DFT results

At the r²SCAN+D3(BJ) level, RaPH (space group R3m) shows a computed band-gap energy of 1.31 eV.
According to HSE, cubic ScRuRhGa (space group F-43m, No. 216) has a computed band-gap energy of 0.00 eV.
According to HSE, C20H14N2 (space group P-1) has a computed band-gap energy of 3.71 eV.
At the r²SCAN level, hexagonal Sc6Sn2P (space group P-62m, No. 189) shows a computed band-gap energy of 0.00 eV.
According to HSE, a random alloy of Zn0.5Mg0.5GeP2 (space group I-42d) has a computed band-gap energy of 2.05 eV.
At the HSE level, tetragonal V3Pd2Pt (space group P4/mmm, No. 123) (uniaxial strain ε = +1.6% along [110]) shows a computed band-gap energy of 0.00 eV.
According to HSE, a random alloy of Sn0.75Mn0.25S (space group Pnma) (remark: The cell didn't keep the structure that is given, since its atoms moved up to 1.4 Å from their sites, so its values are those of a distorted form) has a computed band-gap energy of 1.42 eV.
At the DD-r²SCANH level, 2H-gallium(III) phosphide ([1-100], [11-20] shear strain component = +1.12%) shows a computed band-gap energy of 2.15 eV. Measurements on GaP (P63mc) find a band gap of 2.19 eV (nanostructure, film, 10 K, photoluminescence excitation).
At the HSE level, orthorhombic La3Ni2N3SbP (space group Cmcm, No. 63) shows a computed band-gap energy of 0.00 eV.
At the DSH level, orthorhombic SbInO3 (space group Pnma, No. 62) ([010], [001] shear strain component = +3.6%) shows a computed band-gap energy of 3.28 eV.
At the GGA-PBEsol level, rhombohedral CsKTe (space group R-3m, No. 166) shows a computed band-gap energy of 1.98 eV.
According to HSE06+D3, trigonal AsSeCl (space group P3m1, No. 156) (at 3 gigapascals) has a computed band-gap energy of 1.57 eV.